Calculated properties

## AgP2 (space group P21/c)
r²SCAN results
average volume per atom: 18.9 Å3/atom
experiment: volume 18.76 Å³/atom (diffraction)

## KV4O10 (space group Cmcm)
GGA-PBEsol results
average volume per atom: 13.1 Å3/atom
experiment: volume 13.26 Å³/atom (diffraction)

## Cu$_2$Co$_8$Ni (space group C2/m, monoclinic)
GGA-PBEsol results
average volume per atom: 10.6 Å3/atom

## PtAg$_2$Au$_4$ (space group C2/m, monoclinic)
r²SCAN results
average volume per atom: 17.6 Å3/atom

## kesterite-type Cu$_2$ZnSiTe$_4$
HSE06+D3 results
average volume per atom: 25.5 Å3/atom

## WMo$_2$SSe$_5$ (space group Cm, monoclinic)
r²SCAN+rVV10 results
average volume per atom: 20.3 Å3/atom

## niobium, (110) plane strained biaxially by -1.6%
HSE06 results
average volume per atom: 17.8 Å3/atom
experiment: unstrained Nb (Im-3m): volume 18.56 Å³/atom (diffraction)

## CdGe4Se5 (space group I4/mmm)
GGA-PBEsol results
average volume per atom: 21.7 Å3/atom

## ordered Zr$_{0.5}$Ti$_{0.5}$PtSn (space group Pm, monoclinic)
r²SCAN results
average volume per atom: 20.7 Å3/atom

## La2CuFeO6 (space group R-3)
HSEsol results
average volume per atom: 11.4 Å3/atom

## MnHfCl$_6$ (space group P$\bar{3}$1c, trigonal)
r²SCAN+U+rVV10 results
average volume per atom: 25.4 Å3/atom

## Cm2CF2 (space group P-3m1)
r²SCAN results
average volume per atom: 16.3 Å3/atom

## CaRhAlSi$_2$ (space group I$\bar{4}$m2, tetragonal)
GGA-PBEsol results
average volume per atom: 16.6 Å3/atom

## Sn$_4$O$_5$F$_6$ (space group Cmmm, orthorhombic)
HSE06 results
average volume per atom: 15.1 Å3/atom

## Zn$_2$In$_2$O$_5$ (space group R3m, rhombohedral)
HSE06 results
average volume per atom: 12.9 Å3/atom

## TiNH (space group F$\bar{4}$3m, cubic)
PET-OMAD-S (machine-learned potential) results
average volume per atom: 8.2 Å3/atom

## V$_2$MoN$_3$ (space group R32, rhombohedral)
HSE06 results
average volume per atom: 8.8 Å3/atom

## celestine (strontium sulfate) (space group Pnma, orthorhombic)
r²SCAN results
average volume per atom: 12.8 Å3/atom
experiment: volume 12.83 Å³/atom (diffraction)

## indium germanate (space group Fd$\bar{3}$m, cubic), (111) plane strained biaxially by +1.5%
r²SCAN results
average volume per atom: 10.7 Å3/atom
experiment: unstrained In2Ge2O7 (C2/m): volume 12.73 Å³/atom (300 K, diffraction)

## WSnS2Te2 (space group C2)
GGA-PBEsol results
average volume per atom: 34.6 Å3/atom

## BAlPSb (space group Fmm2, orthorhombic)
r²SCAN results
average volume per atom: 19.3 Å3/atom

## Cs$_2$Fe$_2$Br$_7$ (space group Cm, monoclinic)
r²SCAN+U+rVV10 results
average volume per atom: 38.0 Å3/atom

## Zr$_2$Sn (space group I4/mcm, tetragonal)
HSE06 results
average volume per atom: 22.7 Å3/atom

## W2MoSe6 (space group P-6m2), at 1 GPa
PET-OMat-S+D3(BJ) (machine-learned potential) results
average volume per atom: 20.0 Å3/atom

## TiGaAl$_2$ (space group I4/mmm, tetragonal)
r²SCAN results
average volume per atom: 15.6 Å3/atom

## Nb9AuIn (space group I4mm)
r²SCAN results
average volume per atom: 18.3 Å3/atom

## InAlP2 (space group P-4m2), at 1 GPa
GFN1-xTB (tight binding) results
average volume per atom: 23.5 Å3/atom

## Ge$_2$Te$_3$ (space group C2, monoclinic)
HSE06+D3 results
average volume per atom: 31.3 Å3/atom

## CaZn2Al4 (space group Cmmm)
r²SCAN results
average volume per atom: 18.2 Å3/atom

## Co$_2$CrGe (space group Fm$\bar{3}$m, cubic)
r²SCAN results
average volume per atom: 11.5 Å3/atom

## CsRbLi$_4$BiSb (space group Pmm2, orthorhombic), at a pressure of 4 GPa
MS2 results
average volume per atom: 26.4 Å3/atom

## Zr$_2$TaTe$_6$ (space group C2/m, monoclinic)
rev-vdW-DF2 results
average volume per atom: 28.7 Å3/atom